Computed values

* In3GaF6 [Fmmm, No. 69]: r2SCAN + spin-orbit coupling (remark: The undoped crystal's own electrons and holes change the coefficient by 10 μV/K or more up to 10¹⁸ per cm³ at 900 K, and the second set's often at heavier doping and lower temperature too. Those values hang on the gap, and on giving electrons and holes the same relaxation time. r2SCAN usually makes a gap too narrow. HSE06 gives these bands a gap of 1.83 eV) ratio of electrical conductivity to relaxation time at 900 K without doping 0.0049 ×10¹⁸ per Ω m s
* Sc2IrIn [P4/mmm, No. 123]: r²SCAN optical reflectivity R at 450 nm 46 %, optical reflectivity R at 550 nm 49 %, optical reflectivity R at 633 nm 53 %, optical reflectivity R at 650 nm 53 %
* Mg3ZnSeTe3 [Pm, No. 6]: HSE06 formation enthalpy -0.99 eV/atom
* C18H10F4I2OS [P-1, No. 2]: r2SCAN+rVV10 Bader volume averaged over C sites 10.6 Å^3, Bader volume averaged over H sites 6.6 Å^3, Bader volume averaged over O sites 17.0 Å^3, Bader volume averaged over S sites 17.3 Å^3, Bader volume averaged over I sites 42.7 Å^3, Bader volume averaged over F sites 15.7 Å^3
* LaNb2Ge2 [I4/mmm]: r²SCAN CIE 1976 lightness 78, CIELAB a* 0.00, CIELAB b* 3, CIELAB chroma 3
* MgMnCu4Cd2 [P4/mmm]: r²SCAN atomic volume 15.0 A^3/atom
* CaCuO2 [P4/mmm], Ir substituting for Cu, 1 in 8: r²SCAN (remark: doubtful: differences from other cells or methods may come from unequal k-meshes, smearings or other settings) maximum site-projected spin moment 0.834 Bohr magnetons
* Rh2Pt6Zn [P42/mnm, No. 136]: r²SCAN resistivity–mean free path product along the worst axis 8.44 ×10⁻¹⁶ Ω m²
* CaYPd4Si2P2 [P4mm], +3% uniaxial strain along [110]: SG4 density of states N(E) averaged over approximately E_F ± 0.2 eV 0.412 states/eV per atom, E(ε) − E(0) 4.402 meV atom⁻¹, uniaxial stress (tension positive) 2.819 GPa
* AgRhF6 [P-1, No. 2]: r²SCAN V_zz(Ag) -13.1 ×10²¹ V/m², quadrupole asymmetry parameter for silver 0.29, V_zz(Rh) -15.6 ×10²¹ V/m², quadrupole asymmetry parameter for rhodium 0.36
* HgZn3Te4 [Pmn21], (100) surface, ending in HgZnTe2 over Te, from the bulk band edges: r2SCAN+rVV10 VBM depth below vacuum 5.17 eV
* Os2NBr8 [C2/m, No. 12]: r2SCAN+rVV10 electron effective mass m* 3.70 m_e
* Hf2NiSi2 [C2/m]: r²SCAN compression modulus 176 GPa
* Sr3SnOSe4 [Pmc21, No. 26]: PET-MAD, harmonic, on a structure that the potential relaxed and DFT didn't MLIP-predicted lowest ω_opt(Γ) (< 0 if imaginary) 36 cm⁻¹, ω_max(Γ) (MLIP, no LO-TO splitting) 646 cm⁻¹, lowest vibrational wavenumber among modes that double the unit cell (machine-learned force field, negative when imaginary) 26 cm⁻¹, imaginary soft-mode frequency from an ML potential (most negative value, 0 if none) 0 cm⁻¹, highest phonon frequency from a machine-learned interatomic potential 647 cm⁻¹, average phonon frequency from a machine-learning interatomic potential 153 cm⁻¹
* SnGeSe2 [R3m, No. 160]: r2SCAN+rVV10 energy above hull (E_hull) 84 meV atom⁻¹, cohesive energy E_c 3.51 eV/atom, D_calc 5.46 g/cm³, ΔE_f with SOC -0.272 eV/atom
* Sr2(Se2O5)(SeO3) [P-1]: r²SCAN static dielectric constant 8.1
* BeCdSn2As4 [I-4, No. 82]: PET-OMAD-S (machine-learned potential) lowest zone-center optical phonon frequency (negative if imaginary) 55.82 cm⁻¹
* Zn4SSe2Te [I-42m, No. 121]: LDA C13 57.20 GPa, C33 95.95 GPa, C44 43.25 GPa, Hill-averaged Poisson ratio 0.305, longitudinal acoustic velocity (polycrystalline average) 4.551 km/s, v_t (polycrystal) 2.409 km/s
* brannerite-type ZnV2O6 [C2/m]: r2SCAN+U static dielectric constant 19.6; vs measured: static permittivity = 14.6 (polycrystal, microwave dielectric measurement)
* Ag5BiF8 [I-4m2, No. 119]: r²SCAN C11 93.4 GPa, C12 68.8 GPa, C13 70.9 GPa, C33 125 GPa, C44 4.8 GPa, C66 9.5 GPa
* CuBe2GaS4 [I-42m, No. 121], (110) face: r2SCAN+rVV10 (remark: from the mean of two faces 0.3 eV apart) surface EA (semi-local DFT) 3.26 eV, surface ionization potential (semilocal DFT) 5.73 eV
* Sr2Au3Ge [Pmm2, No. 25]: r²SCAN total DOS at the Fermi energy calculated with SOC 0.35 per eV per atom
* Sr2SiSe2S2 [P21/m], at 300 K: r2SCAN+rVV10 phonon thermal conductivity in the a direction inside one 100 nm grain 0.65 W m-1 K-1, intragranular κ_lat along the b axis (grain size 100 nm) 0.89 W m-1 K-1, single-grain lattice thermal conductivity κ_l (c axis, 100 nm grain) 0.71 W m-1 K-1
* KHgPuS3 [Cmcm, No. 63]: r2SCAN+rVV10 net magnetic moment μ 0.83 μB per atom